{"compound": "non-crystalline Si0.6Sr0.4O1.415N0.123", "method": "a learned potential", "density ρ [g/cm³]": 3.337, "number density [atoms/nm³]": 66.888, "average coordination number of the cations": 5.161}
{"compound": "Pd5AuIn6", "space_group": "P2/m", "system": "(001) surface, 14.0 Å film", "method": "GGA-PBEsol", "calculated band gap Eg [eV]": 0.00}
{"compound": "MgCo4Ga5", "space_group": "P4/mmm", "method": "r²SCAN", "bulk elastic modulus [GPa]": 126}
{"compound": "indium monosulfide", "space_group": "Pnnm", "system": "electrons as charge carriers", "method": "r2SCAN + spin-orbit coupling", "S at carrier concentration 1e+18 cm⁻³ and T = 600 K [μV K⁻¹]": -534, "S at carrier concentration 1e+19 cm⁻³ and T = 600 K [μV K⁻¹]": -337, "S at carrier concentration 1e+20 cm⁻³ and T = 600 K [μV K⁻¹]": -156}
{"compound": "Ba3AgAu2", "space_group": "Cmmm", "method": "r²SCAN", "formation energy per atom [eV per atom]": -0.58}
{"compound": "Li2AgBiCl6", "space_group": "R3", "method": "HSE", "calculated band gap Eg [eV]": 4.22}
{"compound": "MgRuSn", "space_group": "I4mm", "method": "r²SCAN", "plasma frequency [eV]": 1.08, "rms Fermi velocity ⟨v_F²⟩^(1/2) [×10⁵ m/s]": 2.86, "ρλ [×10⁻¹⁶ Ω m²]": 152, "lowest plasma frequency ωp [eV]": 0.95, "ωp,max [eV]": 1.31, "figure of merit ρλ along the optimal transport axis [×10⁻¹⁶ Ω m²]": 118}
{"compound": "ZnInAl", "space_group": "P2_1/m", "method": "r²SCAN", "imaginary part of the interband dielectric function at 3 eV": 11, "imaginary part of the interband dielectric function at 5 eV": 1.9}
{"compound": "TaNb4Ni4P4", "space_group": "I4/m", "method": "r²SCAN", "CIELAB lightness": 77, "CIELAB a*": 1, "CIE 1976 b* coordinate": 1, "C*ab": 1}
{"compound": "ZrCo2Ga3", "space_group": "Cmcm", "method": "r²SCAN", "N(EF) [per eV per atom]": 0.49}
{"compound": "Ba2S", "space_group": "P42/mnm", "method": "r2SCAN+rVV10", "formation energy per atom [eV per atom]": -1.51}
{"compound": "Zr2Ge", "space_group": "P4/nmm", "method": "r²SCAN", "D(E) averaged from about 0.2 eV below to about 0.2 eV above EF [states/eV per atom]": 0.633}
{"compound": "ordered Al0.5Ga0.5N", "space_group": "R-3m", "method": "r²SCAN", "remark": "without LO-TO splitting", "ω_max(Γ) [1/cm]": 716}
{"compound": "sapphire (alumina)", "system": "substitutional carbon impurity at the aluminum site adjacent to a substitutional zinc impurity at the aluminum site", "method": "PBE0", "remark": "C_Al–Zn_Al(-3) has rearranged away from the named sites; the host may rearrange around C_Al–Zn_Al(-3); the host may rearrange around C_Al(-2)", "association energy for C_Al (q = -2) + Zn_Al (q = -1) -> (C_Al-Zn_Al) (q = -3) (energy cost of separating the pair) [eV]": 0.12}
{"compound": "Ta2Se3S", "space_group": "P-6m2", "method": "r2SCAN+rVV10", "absolute local spin moment on Ta including SOC [μ_B]": 0.33, "total spin magnetization with SOC [μB per formula unit]": 1.33}
{"compound": "Ag2BiSbSe4", "space_group": "Imma", "method": "HSE", "calculated band gap Eg [eV]": 0.66}
{"compound": "Ca2Fe2O5", "space_group": "Fmmm", "method": "r2SCAN+U", "energy above the hull (EAH) [meV atom⁻¹]": 18, "density ρ [g/cm³]": 4.00, "observed": "Ca2Fe2O5 (Pnma): density = 3.98 g/cm³"}
{"compound": "F-43m AlAs(110) on F-43m SiGe(110), fit 2", "method": "r2SCAN+rVV10", "ideal work of adhesion [J/m²]": 1.67, "minimum film–substrate interatomic distance [Å]": 2.41, "interfacial dipole [eV]": -0.36}
{"compound": "RbMg(CO3)F", "space_group": "P-62m", "method": "r²SCAN", "pressure derivative of the band gap [meV/GPa]": 67.1, "calculated dE_g/d ln V [eV]": -4.65, "calculated slope of the minimum direct gap vs. ln(V/V0) [eV]": -4.75, "K [GPa]": 69.3}
{"compound": "sodium triselenide", "space_group": "Pnma", "system": "substitutional nitrogen impurity at the selenium site, site 4c at 0.38 0.25 0.2, in the growth that favours it most", "method": "r2SCAN with HSE06 band edges", "remark": "further charges may be stable", "defect formation energy at the valence band maximum (q = 0) [eV]": 3.47, "defect formation energy at the valence band maximum (q = -1) [eV]": 4.50}
{"compound": "ordered In0.25Ga0.75P", "space_group": "P-4m2", "system": "neutral gallium on the indium site, 32-atom cell", "method": "PBE0+SOC", "calculated max. energy gap near EF [eV]": 2.786, "calculated energy gap between occupied and unoccupied states [eV]": 2.786}
{"compound": "Sr2BiI", "space_group": "R-3m", "method": "mBJ", "reciprocal of the direction-averaged inverse hole effective mass [m0]": 0.582}
{"compound": "HfBr", "space_group": "R-3m", "method": "r2SCAN+D4", "formation energy per atom [eV per atom]": -1.11}
{"compound": "Pb2MoO5", "space_group": "C2/m", "method": "r²SCAN", "V/N [Å3/atom]": 17.5, "observed": "volume = 16.98 Å³/atom (diffraction)"}
{"compound": "SrMg6Ga2", "space_group": "P4/mmm", "method": "r²SCAN", "Vzz(Sr) [×10²¹ V/m²]": 2.24, "asymmetry parameter η of the Sr EFG tensor": 0.00, "abs(CQ) for Sr [MHz]": 16.5, "frequency of the uppermost Sr NQR line [MHz]": 2.76, "Vzz(Ga) [×10²¹ V/m²]": 2.03, "asymmetry parameter η of the Ga EFG tensor": 0.00}
{"compound": "monoclinic AlNbO4", "space_group": "C2/m", "system": "Mg on Al's site, in the growth that favours it most", "method": "r2SCAN with HSE06 band edges", "formation energy with the Fermi level at midgap [eV]": 1.06}
{"compound": "Hg2WO4", "space_group": "C2/c", "method": "r²SCAN", "bulk elastic modulus [GPa]": 65}
{"compound": "NaPbB5O9", "space_group": "P2_1/c", "system": "substitutional iron impurity at the sodium site", "method": "r2SCAN with HSE06 band edges", "number of unpaired electrons in the +2 charge state": 5, "number of unpaired electrons in the +1 charge state": 4, "number of unpaired electrons in the 0 charge state": 3, "number of unpaired electrons in the -2 charge state": 3, "number of unpaired electrons in the -3 charge state": 2}
{"compound": "La4Si2O7S3", "space_group": "I41/amd", "system": "V on La's site, site 16h at 0 0.01 0.34, in the growth that favours it most", "method": "r2SCAN with HSE06 band edges", "remark": "further charges may be stable", "defect formation energy at the valence band maximum (q = 0) [eV]": 1.88, "defect formation energy at the valence band maximum (q = -1) [eV]": 3.41, "defect formation energy at the valence band maximum (q = -2) [eV]": 7.06, "defect formation energy at the valence band maximum (q = -3) [eV]": 10.66}
{"compound": "RbTl2CrBr6", "space_group": "R-3", "method": "r2SCAN + spin-orbit coupling", "MAE per unit volume [MJ/m³]": 0.0083, "magnetocrystalline anisotropy energy [meV per magnetic atom]": 0.017, "spin magnetization [T]": 0.10}
{"compound": "BeHfTe", "space_group": "Cmcm", "method": "r2SCAN with the coupling to phonons", "electronic specific heat coefficient γ calculated with r2SCAN [mJ/(mol K²)]": 2.07}
{"compound": "RuIr2Zn", "space_group": "P4/mmm", "method": "r²SCAN", "R(450 nm) [%]": 68, "R(550 nm) [%]": 64, "R(633 nm) [%]": 67, "R(650 nm) [%]": 68}